Simulation summary

In3Se2S (Cm), two-dimensional structure, layer number N = 1
functional: HSE06@PBE
theoretical band gap: 2.40 eV

Pb3S2I2 (R-3m)
functional: hybrid DFT (HSE06)
theoretical band gap: 1.55 eV

Ba3Tl4Se5 (R-3m)
functional: hybrid DFT (HSE06)
theoretical band gap: 2.12 eV

niobium monoarsenide (I41md), in the NbP lattice
functional: DFT (PBE)
theoretical band gap: 0.00 eV
experimental value: unstrained NbAs (I41md): band gap = 0 eV (metallic, no gap)

ScSiTe3 (R-3)
functional: r²SCAN+rVV10
theoretical band gap: 0.90 eV

AgRhC2O6 (P-3c1)
functional: hybrid DFT (HSE06)
theoretical band gap: 3.85 eV

berndtite (stannic sulfide) (P-3m1), start: r²SCAN
functional: GW (G0W0@r²SCAN)
theoretical band gap: 2.58 eV
experimental value: band gap = 2.28 eV (single crystal, p-type, halogen-free vapor transport, 5% excess sulfur)

Sn2InCl5 (Aea2)
functional: r²SCAN+rVV10
theoretical band gap: 2.87 eV

AlGaInP3 (P3m1)
functional: HSE06@PBE
theoretical band gap: 1.95 eV

rubidium tetrafluoridobromate(III) (I4/mcm)
functional: r²SCAN+rVV10
theoretical band gap: 3.81 eV

caesium hexafluorotantalate (Fm-3m)
functional: hybrid DFT (HSE06)
theoretical band gap: 8.86 eV

Fe3P2O8F2 (C2)
functional: r²SCAN+U
theoretical band gap: 0.12 eV